{"formula": "trigonal Nb2WMoC4", "sg": "P3m1", "xc": "DFT (LDA)", "cell volume per atom [Å3/atom]": 11}
{"formula": "Ca4Pd2CuAgP4", "sg": "Imm2", "xc": "PET-OMat-S (machine-learned potential)", "cell volume per atom [Å3/atom]": 20}
{"formula": "Sn5Ge3O8", "sg": "P4mm", "case": "+1.5% biaxial strain in the (001) plane", "xc": "rev-vdW-DF2", "cell volume per atom [Å3/atom]": 17}
{"formula": "zinc-blende beryllium selenide", "case": "pressurized to 5 GPa", "xc": "PET-OMAD-S (machine-learned potential)", "cell volume per atom [Å3/atom]": 16}
{"formula": "monoclinic C14H24Sn2", "sg": "C2/m", "xc": "r2SCAN+rVV10", "cell volume per atom [Å3/atom]": 11}
{"formula": "AlB2-type zirconium boride", "sg": "P6/mmm", "case": "under uniaxial strain of +2% in the [0001] direction", "experimental value": "unstrained ZrB2 (P6/mmm): volume 10.18 Å³/atom (diffraction)", "xc": "DFT (PBEsol)", "cell volume per atom [Å3/atom]": 10}
{"formula": "orthorhombic CrSO4", "sg": "Cmcm", "xc": "r2SCAN+U", "cell volume per atom [Å3/atom]": 12}
{"formula": "orthorhombic Cs2Sn2Br2Cl3I", "sg": "Amm2", "xc": "DFT (LDA)", "cell volume per atom [Å3/atom]": 35}
{"formula": "tetragonal YbIr2Ge2", "sg": "P4/nmm", "xc": "DFT (r2SCAN)", "cell volume per atom [Å3/atom]": 18}
{"formula": "orthorhombic Zr4InSi4", "sg": "Immm", "xc": "DFT (r2SCAN)", "cell volume per atom [Å3/atom]": 18}
{"formula": "trigonal La3YO6", "sg": "P3m1", "xc": "DFT (PBEsol)", "cell volume per atom [Å3/atom]": 15}
{"formula": "monoclinic La7Rh17P12", "sg": "C2/m", "xc": "DFT (r2SCAN)", "cell volume per atom [Å3/atom]": 17}
{"formula": "rhombohedral HoTaN2", "sg": "R-3m", "xc": "DFT (r2SCAN)", "cell volume per atom [Å3/atom]": 12}
{"formula": "AgTcH2Cl8", "sg": "P-1", "xc": "r2SCAN+rVV10", "cell volume per atom [Å3/atom]": 22}
{"formula": "tetragonal MnGe2Te2F2", "sg": "P-4m2", "xc": "DFT (r2SCAN)", "cell volume per atom [Å3/atom]": 21}
{"formula": "Ca2Mg3H10", "sg": "C2/m", "xc": "DFT (r2SCAN)", "cell volume per atom [Å3/atom]": 10}